Computed values

We ran r²SCAN on Ti5Si2Te [I4/mcm] and found that its E above hull is 0.0 meV atom⁻¹, its energy of cohesion is 5.15 eV/atom, its density of states at the Fermi level is 0.68 per eV per atom, its bare electronic specific heat coefficient γ is 12.80 mJ/(mol K²), its density is 5.39 g/cm^3 and its formation energy per atom including spin-orbit coupling is -0.767 eV/atom.
We ran r²SCAN on ScGe2 [Cmcm] and found that its E above hull is 21 meV atom⁻¹, its energy of cohesion is 4.50 eV/atom, its density of states at the Fermi level is 0.37 per eV per atom, its bare electronic specific heat coefficient γ is 2.61 mJ/(mol K²) and its density is 5.72 g/cm^3.
When Fe2PSe3 [Pm] is calculated with r²SCAN, the E above hull is 76 meV atom⁻¹, the energy of cohesion is 3.67 eV/atom, the density of states at the Fermi level is 0.08 per eV per atom, the bare electronic specific heat coefficient γ is 1.20 mJ/(mol K²) and the density is 6.64 g/cm^3.
When ordered Mg1.5Zn4.5Cu [Immm] is calculated with r²SCAN, the E above hull is 74 meV atom⁻¹, the energy of cohesion is 1.95 eV/atom, the density of states at the Fermi level is 0.25 per eV per atom, the bare electronic specific heat coefficient γ is 4.13 mJ/(mol K²) and the density is 6.11 g/cm^3.
When Co3Nb3C [Fd-3m] is calculated with r²SCAN, the E above hull is 36 meV atom⁻¹, the energy of cohesion is 6.12 eV/atom, the density of states at the Fermi level is 0.83 per eV per atom, the bare electronic specific heat coefficient γ is 13.79 mJ/(mol K²) and the density is 8.44 g/cm^3.
When La2TiAu3Al4 [P-4m2] is calculated with r²SCAN, the E above hull is 58 meV atom⁻¹, the energy of cohesion is 4.41 eV/atom, the density of states at the Fermi level is 0.69 per eV per atom, the bare electronic specific heat coefficient γ is 16.1 mJ/(mol K²), the density is 8.09 g/cm^3 and the formation energy per atom including spin-orbit coupling is -0.723 eV/atom.
We ran r²SCAN on IrRh3Y2Ge4 [P-4m2] and found that its E above hull is 1 meV atom⁻¹, its energy of cohesion is 5.65 eV/atom, its density of states at the Fermi level is 0.45 per eV per atom, its bare electronic specific heat coefficient γ is 10.5 mJ/(mol K²), its density is 9.23 g/cm^3 and its formation energy per atom including spin-orbit coupling is -0.923 eV/atom.
We ran r²SCAN on Al3AgTa2 [P6_3/mmc] and found that its E above hull is 13 meV atom⁻¹, its energy of cohesion is 5.20 eV/atom, its density of states at the Fermi level is 0.19 per eV per atom, its bare electronic specific heat coefficient γ is 2.64 mJ/(mol K²), its density is 9.66 g/cm^3 and its formation energy per atom including spin-orbit coupling is -0.278 eV/atom.
When MnNb2Ti [I4/mmm] is calculated with r²SCAN, the E above hull is 87 meV atom⁻¹, the energy of cohesion is 5.17 eV/atom, the density of states at the Fermi level is 0.77 per eV per atom, the bare electronic specific heat coefficient γ is 7.28 mJ/(mol K²) and the density is 7.61 g/cm^3.
When AuMn4S8 [F-43m] is calculated with r²SCAN, the E above hull is 43 meV atom⁻¹, the energy of cohesion is 3.77 eV/atom, the density of states at the Fermi level is 0.35 per eV per atom, the bare electronic specific heat coefficient γ is 10.7 mJ/(mol K²), the density is 4.54 g/cm^3 and the formation energy per atom including spin-orbit coupling is -0.692 eV/atom.
We ran r²SCAN on SnGa6La2 [P-3m1] and found that its E above hull is 80 meV atom⁻¹, its energy of cohesion is 3.65 eV/atom, its density of states at the Fermi level is 0.37 per eV per atom, its bare electronic specific heat coefficient γ is 7.83 mJ/(mol K²), its density is 6.96 g/cm^3 and its formation energy per atom including spin-orbit coupling is -0.526 eV/atom.
We ran r²SCAN on Zn2Ag7Mg3 [I4/mmm] and found that its E above hull is 14 meV atom⁻¹, its energy of cohesion is 2.47 eV/atom, its density of states at the Fermi level is 0.28 per eV per atom, its bare electronic specific heat coefficient γ is 8.0 mJ/(mol K²) and its density is 7.83 g/cm^3.
When CoYGe [P4/nmm] is calculated with r²SCAN, the E above hull is 7 meV atom⁻¹, the energy of cohesion is 4.89 eV/atom, the density of states at the Fermi level is 0.32 per eV per atom, the bare electronic specific heat coefficient γ is 2.28 mJ/(mol K²) and the density is 6.56 g/cm^3. In the lab, CoYGe (Pnma) shows a Sommerfeld coefficient of 6.6 mJ/(mol K²) (below 10 K, from the specific heat, on a single crystal).
When MnCrSc [I2_12_12_1] is calculated with r²SCAN, the E above hull is 51 meV atom⁻¹, the energy of cohesion is 3.60 eV/atom, the density of states at the Fermi level is 0.43 per eV per atom, the bare electronic specific heat coefficient γ is 3.06 mJ/(mol K²) and the density is 4.67 g/cm^3.
When Rh3Ba5 [P6_3/mcm] is calculated with r²SCAN, the E above hull is 61 meV atom⁻¹, the energy of cohesion is 3.48 eV/atom, the density of states at the Fermi level is 0.56 per eV per atom, the bare electronic specific heat coefficient γ is 10.56 mJ/(mol K²) and the density is 6.43 g/cm^3.
We ran r²SCAN on InCu8Mg3 [R3m] and found that its E above hull is 1 meV atom⁻¹, its energy of cohesion is 3.35 eV/atom, its density of states at the Fermi level is 0.40 per eV per atom, its bare electronic specific heat coefficient γ is 11.3 mJ/(mol K²) and its density is 6.82 g/cm^3.